Q: What does LDA give for ordered GaP0.6As0.4 (C2) (biaxial ε_∥ = -2%, (010) plane)?
A: The direction-averaged hole mass m_h (harmonic mean) is 0.160 mₑ.

Task: estimate the MACE-MPA-0 (machine-learned potential) result for Sn3Ge2Si3 (P3m1).
Answer: C44 26.17 GPa, Voigt-Reuss-Hill Poisson ratio ν_VRH 0.310, H_V (empirical estimate) 3.808 GPa, longitudinal wave velocity of the polycrystalline aggregate 4.457 km/s, aggregate shear-wave velocity V_S 2.337 km/s and Debye characteristic temperature from elastic data 261.6 K

Q: What does r2SCAN give for MgAl2Si2 (P-3m1)?
A: The √⟨u²⟩ per Cartesian component for Mg at 298 K is 0.127 Å, the √⟨u²⟩ per Cartesian component for Al at 298 K is 0.096 Å and the √⟨u²⟩ per Cartesian component for Si at 298 K is 0.092 Å.

Task: estimate the HSE06 result for the As_Te defect in Ba2Ge2Te5 (Pna21) (Wyckoff position 4a (0.06, 0.68, 0.95)).
Answer: transition level ε(0/−) measured from the VBM 0.33 eV and transition level ε(0/−) measured down from the CBM 1.02 eV

Q: What does r2SCAN give for CaLaSnSbO7 (Imma)?
A: The density ρ is 6.02 g/cc, the E_compound − E_competing phases is -25 meV atom⁻¹ and the E_coh is 5.49 eV per atom.

Task: estimate the HSE06 result for LiCuMgSiO4 (Pc).
Answer: calculated bandgap energy 2.9 eV

Q: What does PBEsol+SOC give for BaPtSn3 (I4mm)?
A: The electrical resistivity along the a axis at 300 K is 21 μΩ-cm and the resistivity ρ_c at T = 300 K is 28 μΩ-cm.

Task: estimate the r2SCANh result for M'-YTaO4 (P2/c).
Answer: calculated direct band gap 5.90 eV
When YTaO4 (C2/c) is measured, the optical gap is 5.0 eV (single crystal, absorption edge from Tauc plots of polarized transmittance).